In the gas phase, Cs has an electron affinity of 46 kJ/mol as a free atom. The measured electron affinity of Bi is 91 kJ/mol. For Te, the electron affinity is 190 kJ/mol. Zr has an electron affinity of 42 kJ/mol. The electron affinity of the S atom is 200 kJ/mol. The measured electron affinity of Ir is 151 kJ/mol.